Crystal & Space group & Case & experimental value & Method & Result \\
\hline
matlockite (PbFCl) & P4/nmm & - & - & DFT (PBEsol) & lowest zone-center optical phonon frequency (negative if imaginary) 45.33 cm^-1; average linear thermal expansion coefficient at 300 K 28.73 ppm/°C; linear thermal expansion coefficient perpendicular to the c axis at 300 K 30.37 ppm/°C; linear thermal expansion coefficient parallel to the c axis at 300 K 25.45 ppm/°C; thermodynamic Grüneisen parameter γ$_{th}$ at 300 K 2.462; C$_p$(300 K) 76.02 J/(mol K) \\
defect chalcopyrite CdIn2Se4 & I-4 & - & - & DFT (PBEsol) & lowest zone-center optical phonon frequency (negative if imaginary) 57.02 cm^-1; average linear thermal expansion coefficient at 300 K 9.322 ppm/°C; thermodynamic Grüneisen parameter γ$_{th}$ at 300 K 0.579; C$_p$(300 K) 168.70 J/(mol K); entropy at 298.15 K 291.90 J/(mol K) \\
ε-FeSi & - & P = 16 GPa & FeSi (P213) at ambient pressure: linear thermal expansion coefficient = 15.7 10⁻⁶/K (polycrystal, 273 K, dilatometry), heat capacity = 48.18 J/(mol K) (single crystal, 297.99 K, adiabatic calorimetry), standard entropy = 11 cal/(mol K) (298 K) & PET-OMAD-S (machine-learned potential) & lowest zone-center optical phonon frequency (negative if imaginary) 218.3 cm^-1; average linear thermal expansion coefficient at 300 K 6.466 ppm/°C; thermodynamic Grüneisen parameter γ$_{th}$ at 300 K 1.719; C$_p$(300 K) 40.78 J/(mol K); entropy at 298.15 K 35.34 J/(mol K) \\
A15 V$_3$Si & Pm$\bar{3}$n & - & linear thermal expansion coefficient = 8 10⁻⁶/K (A15, Cr3Si type), heat capacity = 90.52 J/(mol K) (298 K, about 98% pure), standard entropy = 101.46 J/(mol K) (298 K) & DFT (PBEsol) & lowest zone-center optical phonon frequency (negative if imaginary) 91.87 cm^-1; average linear thermal expansion coefficient at 300 K 7.200 ppm/°C; thermodynamic Grüneisen parameter γ$_{th}$ at 300 K 1.484; C$_p$(300 K) 92.96 J/(mol K); entropy at 298.15 K 97.16 J/(mol K) \\